| compound | symmetry | case | expt. | method | remark | result |
|---|---|---|---|---|---|---|
| rhombohedral SrSn₃S₄ | R3m | - | - | r2SCAN | - | formation energy -0.95 eV/atom |
| R-3m PdCoO2(0001) on C2/c Nb2O5(100) | - | - | - | r2SCAN+rVV10 | - | shortest distance across 2.02 Å; interface dipole -0.28 eV |
| monoclinic Lu₂Ti₄O₁₁ | C2/c | interstitial H | - | DD-RSH-CAM | further charges may be stable | transition level above valence band (+1/0) 4.63 eV; transition level below conduction band (+1/0) 1.38 eV |
| monoclinic Zn₂Ge₂AsP₃ | C2 | - | - | r2SCAN with spin–orbit coupling | - | undoped Seebeck coefficient with scattering by density of states (900 K) 243 μV/K |
| HfGa₃ deposited on diamond (110) | - | - | - | r2SCAN | - | interface energy 3.38 J/m² |
| β-tantalum oxynitride | P2₁/c | - | - | rev-vdW-DF2 | - | density 10.88 g/cm³; energy above competing phases -76 meV/atom |
| tetragonal LaOs₂Si₂ | I4/mmm | - | - | r2SCAN | - | plasma energy 4.2 eV; root mean square Fermi speed 0.55 ×10⁶ m/s; coupling weighted logarithmic mean phonon energy 17 meV; coupling weighted root mean square phonon energy 24 meV; lambda times mean square phonon energy 160 meV²; phonon energy below which half of lambda lies 15 meV |
| tetragonal SrCaF₄ | P4/mmm | - | SrCaF4 (alloy, Fm-3m): thermal conductivity = 3.38 W/(m K) (295 K) | PET-MAD-S 1.6+D3(BJ) (machine-learned potential) | - | mean lattice thermal conductivity at 300 K 5.606 W/(m K); lattice thermal conductivity across the c axis at 300 K 6.132 W/(m K); lattice thermal conductivity along the c axis at 300 K 4.552 W/(m K); mean lattice thermal conductivity at 300 K with a single isotope of each element 5.617 W/(m K) |
| Li2TaNbO6 | P4mm | - | - | GW (G₀W₀@r2SCAN) | - | computed least direct gap 4.16 eV; quasiparticle weight at valence top 0.75; quasiparticle weight at conduction bottom 0.80; computed band gap with spin-orbit coupling 4.09 eV; computed least direct gap with spin-orbit coupling 4.15 eV |
| tetragonal MgAg₂SnSe₄ | I4̄2m | biaxial ε_∥ = +1%, (100) plane | - | AM05 | - | energy relative to the unstrained cell 0.623 meV/atom; mean in-plane stress, positive in tension 0.370 GPa |
| IrSb2 | P21/c | As on Sb's site, site 4e at 0.16 0.64 0.32, in the growth that favours it most | - | r2SCAN with HSE06 band edges | further charges may be stable | formation energy with Fermi level in mid gap 0.25 eV |
| orthorhombic CaFeGaO₄(1 1 0) surface | Cmcm | half a plane of Ca termination above 2 O | - | r2SCAN+U | - | outer atoms move out from slab middle (Ca) -0.48 Å |